Computed values

silver vanadium oxide (AgV$_{2}$O$_{6}$) (C2/c); r²SCAN; largest spin moment within a sphere 0.41 μB
Cr$_{2}$FeIr$_{8}$ intermetallic (C2/m); r²SCAN; largest spin moment within a sphere 3.16 μB
Ca$_{2}$LaFe$_{2}$GaO$_{8}$ (Pm); r2SCAN+U; largest spin moment within a sphere 3.92 μB
potassium copper molybdenum bromide (KCu$_{2}$MoBr$_{8}$) (P$\bar{1}$); r2SCAN+U+rVV10; largest spin moment within a sphere 2.30 μB
indium iridium oxide (InIrO$_{4}$) (P2$_{1}$/c); r²SCAN; largest spin moment within a sphere 0.58 μB; best other order less best altermagnet -8.6 meV per magnetic atom
Ag$_{3}$OsCl$_{2}$F$_{6}$ (C2/m); r²SCAN; largest spin moment within a sphere 1.37 μB
MnPdPtGa intermetallic (I$\bar{4}$m2); r²SCAN; largest spin moment within a sphere 4.06 μB
K2LiFeH6 (P-3m1); r²SCAN; largest spin moment within a sphere 0.87 μB
mercury zinc palladium fluoride (HgZnPdF$_{6}$) (P$\bar{3}$1c); r²SCAN; largest spin moment within a sphere 1.41 μB
rubidium manganese zirconium selenide (Rb$_{2}$MnZr$_{2}$Se$_{6}$) (C2/m); r2SCAN+rVV10; largest spin moment within a sphere 4.41 μB
thallium strontium plutonium sulfide (Tl$_{2}$SrPuS$_{4}$) (P2/m); r2SCAN+rVV10; largest spin moment within a sphere 4.08 μB
iron protactinium sulfide (FePa$_{2}$S$_{6}$) (P2$_{1}$/c); r²SCAN; largest spin moment within a sphere 3.32 μB; mean spin splitting in the top 1 eV of filled states 0.042 eV; mean spin splitting in the bottom 1 eV of empty states 0.014 eV; best other order less best altermagnet 1.9 meV per magnetic atom
zirconium cobalt silicide (Zr$_{3}$CoSi$_{3}$) (C2/m); r²SCAN; largest spin moment within a sphere 0.92 μB
iron cobalt tin carbide (Fe$_{2}$CoSnC) (Cmmm); r²SCAN; largest spin moment within a sphere 2.29 μB
GdSBr (P2$_{1}$/c); r2SCAN+rVV10; largest spin moment within a sphere 6.97 μB; best other order less best altermagnet -0.5 meV per magnetic atom
Ti$_{6}$FeAl$_{2}$ intermetallic (P$\bar{6}$2m); r²SCAN; largest spin moment within a sphere 0.50 μB
Ni2GeSe3 (Imm2); r²SCAN; largest spin moment within a sphere 0.39 μB
calcium cobalt fluoride (CaCoF$_{5}$) (C2/m); r2SCAN+U; largest spin moment within a sphere 3.11 μB
HfFe6Sn6 (P6/mmm); r²SCAN; largest spin moment within a sphere 2.70 μB; best other order less best altermagnet -295 meV per magnetic atom
V$_{2}$Pd$_{9}$Ga intermetallic (P4/mmm); r²SCAN; largest spin moment within a sphere 1.65 μB
strontium chromium nitride (SrCrN$_{2}$) (P2$_{1}$/c); r²SCAN; largest spin moment within a sphere 1.14 μB; best other order less best altermagnet -186 meV per magnetic atom
Ba4Mo3O10 (C2/m); r2SCAN+U; largest spin moment within a sphere 1.16 μB
cesium silver americium chloride (Cs$_{2}$AgAmCl$_{6}$) (Fm$\bar{3}$m); r2SCAN+rVV10; largest spin moment within a sphere 5.74 μB
CoIrGa$_{2}$ intermetallic (Fm$\bar{3}$m); r²SCAN; largest spin moment within a sphere 1.23 μB
copper divanadate (C2/c); r2SCAN+U; largest spin moment within a sphere 0.64 μB; best other order less best altermagnet -3.0 meV per magnetic atom [measured: Cu2V2O7 (Fdd2): ordered moment 0.93 μB (for Cu, neutron diffraction)]
dipotassium hexaiodorhenate (P2$_{1}$/c); r2SCAN+rVV10; largest spin moment within a sphere 2.12 μB; mean spin splitting in the top 1 eV of filled states 0.016 eV; mean spin splitting in the bottom 1 eV of empty states 0.005 eV; best other order less best altermagnet 0.9 meV per magnetic atom
Hf$_{6}$CrAl$_{2}$ intermetallic (P$\bar{6}$2m); r²SCAN; largest spin moment within a sphere 2.53 μB
Sc$_{2}$TiAl$_{3}$ intermetallic (P6$_{3}$/mmc); r²SCAN; largest spin moment within a sphere 0.47 μB
bismuth magnesium iron oxide (Bi$_{2}$MgFeO$_{6}$) (R3); r2SCAN+U; largest spin moment within a sphere 3.93 μB
Ti3FeNi2 (Cmmm); r²SCAN; largest spin moment within a sphere 1.71 μB
lanthanum indium silicide (La$_{5}$In$_{2}$Si$_{2}$) (Cmce); r²SCAN; largest spin moment within a sphere 0.30 μB; best other order less best altermagnet -26 meV per magnetic atom
VFePt intermetallic (Cmcm); r²SCAN; largest spin moment within a sphere 2.98 μB